Computed values

Ag<sub>5</sub>BF<sub>8</sub> (space group I-4, #82); r2SCAN; n-type DOS effective mass 0.52 m₀; effective conduction band density of states (300 K) 9.4e+18 per cm³; CB1–CB2 separation 4.16 eV; hole mass 11 m₀; DOS effective mass m*<sub>DOS</sub> (holes) 12 m₀; 300 K effective density of valence-band states N<sub>V</sub> 1e+21 per cm³
NbGaSrO<sub>5</sub> (space group C2/c, #15), mobile electrons; HSE06 + SOC; peak relaxation-time-normalized power factor at 300 K with S at least 100 μV K⁻¹ in absolute value 8.7 ×10¹⁰ W/(m K² s)
stannite SnMnCu<sub>2</sub>S<sub>4</sub> (space group I-42m, #121), +0.5% (110) biaxial strain; PBEsol; net magnetic moment μ 0.60 μB per atom; vs experiment: unstrained SnMnCu2S4 (I-42m): saturation moment per atom 0.5875 μB (in a saturating field, 1.4 K, vibrating-sample magnetometry)
AlMnNa<sub>2</sub>S<sub>4</sub> (space group I-4, #82); r2SCAN shifted to the HSE06 gap; RI at 589 nm (polarization ⊥ c) 2.34; refractive index at 589 nm for light polarized along c 2.29
Sn2Ge3SeTe4 (space group R3m); r2SCAN+rVV10; unit-cell parameter a 4.233 Å; cell parameter along the c axis 54.47 Å; mass density 6.156 g/cm3; average distance from each atom to its closest neighbor 2.867 Å; minimum first-shell distance around Sn 2.833 Å; d<sub>max</sub> from Sn to its first coordination shell 3.267 Å
MnGdGe<sub>2</sub>O<sub>7</sub> (space group Cmme, #67), T/K = 600; r2SCAN+U; phonon frequency below which 50% of the heat is carried for a grain size of 100 nm 77 1/cm; phonon frequency below which 90% of the heat is carried for a grain size of 100 nm 347 1/cm
Fm-3m ScB12(110) on P21/c Mg3P2O8(011); r2SCAN+rVV10; shortest film–substrate distance 1.49 Å; interface dipole Δ 0.88 eV
NpPaSr<sub>2</sub>O<sub>8</sub> (space group P2/m, #10); HSE06; calculated electronic band gap 2.56 eV
IrNiNaO<sub>4</sub> (space group Imma, #74), 193Ir Mössbauer effect; r2SCAN; Ir isomer shift relative to Ir metal 0.09 mm/s
CaBe2Ge2-type Ir<sub>2</sub>LaSi<sub>2</sub>; PBEsol + SOC; plasma frequency 3.7 eV; root mean square electron velocity on the Fermi surface 0.43 ×10⁶ m/s; electron–phonon coupling-weighted log-average phonon energy ħω_log 14 meV; Allen–Dynes root-mean-square phonon frequency ω<sub>2</sub> 21 meV; λ⟨ω²⟩ 220 meV²; phonon energy at which the cumulative electron-phonon coupling λ(ω) reaches half its total 13 meV
Mg<sub>2</sub>Ca<sub>3</sub> (space group Fdd2, #43); r2SCAN; average volume per atom 34.2 A^3/atom
NaSrPt6B2 (space group P6/mmm); r2SCAN; Sr 4d PDOS at E<sub>F</sub> (states/eV/Sr atom) 0.18; Pt 5d PDOS at E<sub>F</sub> (states/eV/Pt atom) 0.24; B 2p PDOS at E<sub>F</sub> (states/eV/B atom) 0.17
Y<sub>6</sub>C<sub>2</sub>S (space group C2/m, #12); r2SCAN; modulus of elasticity in shear 34.8 GPa; Young's modulus 88.5 GPa; Poisson's ratio ν 0.27; mass density 4.51 g/cm3; bulk modulus 63.9 GPa; universal anisotropy index A^U 1.5
Au<sub>2</sub>Pd<sub>5</sub>Ta (space group I4/mmm, #139); r2SCAN; heat of formation -0.34 eV/atom
Cr<sub>2</sub>N (space group P-31m, #162); vdW-DF3-opt2; heat of formation -0.53 eV/atom; vs experiment: formation enthalpy -25.6 kcal/mol, or -0.37 eV/atom (298 K)
AlInAg<sub>2</sub>O<sub>4</sub> (space group P-3m1, #164), Mg substituting for Al; r2SCAN with HSE06 band edges (remark: further charges may be stable); number of unpaired electrons in the 0 charge state 1; number of unpaired electrons in the -1 charge state 0.00
HfP<sub>2</sub>S<sub>6</sub> (space group Fdd2, #43), valence-band holes; HSE06 + SOC; 900 K Seebeck coefficient when doped to 1e+18 carriers per cubic centimeter 756 uV/K; 900 K Seebeck coefficient when doped to 1e+19 carriers per cubic centimeter 558 uV/K; 900 K Seebeck coefficient when doped to 1e+20 carriers per cubic centimeter 359 uV/K; 900 K Seebeck coefficient when doped to 1e+21 carriers per cubic centimeter 159 uV/K
LaPS (space group Pnma, #62), T/K = 600; r2SCAN; median MFP of heat-carrying phonons 17 nm; median speed of heat-carrying phonons 2.6 km/s; κ-weighted median phonon relaxation time 6.4 ps
Ru<sub>3</sub>TiO<sub>8</sub> (space group Immm, #71); r2SCAN; mean vibrational frequency 392 1/cm; Debye temperature from the mean phonon frequency 752 K; width of the largest phonon bandgap 9 1/cm; zero-point energy (ZPE) 72.9 meV per atom; c<sub>v</sub> at 298 K 0.459 J g⁻¹ K⁻¹
N<sub>3</sub>SO<sub>2</sub>F (space group Cc, #9), at 1.5 GPa; HSE06+D3(BJ); average volume per atom 13.0 A^3/atom
SrGe<sub>2</sub> (space group P-3m1, #164); r2SCAN+rVV10; modulus of elasticity in shear 34 GPa; Young's modulus 84 GPa
Bi<sub>2</sub>Ag<sub>2</sub>Ba (space group P4/nmm, #129); r2SCAN+rVV10; per-atom electron population of the occupied Ba(5p) states 6.0; Ba 5p-band center vs. E<sub>F</sub> (occupied states) -13.96 eV; per-atom electron population of the occupied Ag(4d) states 9.9; Ag 4d-band center vs. E<sub>F</sub> (occupied states) -4.81 eV; per-atom electron population of the occupied Bi(6s) states 1.9; Bi 6s-band center vs. E<sub>F</sub> (occupied states) -10.95 eV
BaAu2Ga (space group Pnma); r2SCAN; Ba 5d PDOS at E<sub>F</sub> (states/eV/Ba atom) 0.32; Au 5d PDOS at E<sub>F</sub> (states/eV/Au atom) 0.046; Ga 4s PDOS at E<sub>F</sub> (states/eV/Ga atom) 0.035; Ga 4p PDOS at E<sub>F</sub> (states/eV/Ga atom) 0.40
KCmSiS<sub>4</sub> (space group P2<sub>1</sub>, #4); r2SCAN+rVV10; principal component of the electric field gradient at the potassium site 0.88 ×10²¹ V/m²; K quadrupolar asymmetry parameter η<sub>Q</sub> 0.35; absolute value of the nuclear quadrupole coupling constant of potassium 1.29 MHz; max. NQR freq. (K) 0.657 MHz; principal component of the electric field gradient at the silicon site -1.15 ×10²¹ V/m²; Si quadrupolar asymmetry parameter η<sub>Q</sub> 0.43
Au<sub>2</sub>Pd<sub>3</sub>Pr(0001) slab (space group P6/mmm, #191); the study of adsorption in the RPA (on RPBE's orbitals and structures); RPA site-preference energy of CO (top minus best other site) 0.22 eV
Pd<sub>3</sub>Fe<sub>2</sub> (space group Cmcm, #63); r2SCAN; mean Bader atomic volume of iron 10.9 Å^3; mean Bader atomic volume of palladium 16.4 Å^3
a-Al<sub>0.7</sub>Y<sub>0.3</sub>O<sub>1.5</sub>/GaN gate stack; r2SCAN with hybrid band edges (remark: a learned potential made the glass; this method failed a lab check: barrier for electrons); conduction band offset (CBO, Al<sub>0.7</sub>Y<sub>0.3</sub>O<sub>1.5</sub> minus GaN) 2.04 eV
Ga<sub>5</sub>CuTe<sub>8</sub> (space group C2, #5); r2SCAN+rVV10; net magnetic moment μ 0.00 μB per atom
B<sub>2</sub>NP (space group R3m, #160); LDA; calculated minimum direct energy gap 1.547 eV
Ba2AuNiSb2 (space group P-6m2); PBEsol+SOC; electronic DOS in a window of about ±0.2 eV centered on the Fermi energy 0.672 states/eV per atom
LiBiTe2 (space group R-3m); LDA; stiffness matrix element C13 24.90 GPa; stiffness matrix element C33 53.96 GPa; stiffness matrix element C44 24.91 GPa; VRH Poisson's ratio 0.252; longitudinal wave speed c<sub>L</sub> in a polycrystal 3.101 km/s; aggregate shear-wave velocity V<sub>S</sub> 1.786 km/s
Mn4Si7 (space group P-4c2), +1.6% uniaxial strain along [001]; PBEsol (remark: doubtful); average ε<sub>∞</sub> 26.85; isotropically averaged refractive index n(λ → ∞) 5.182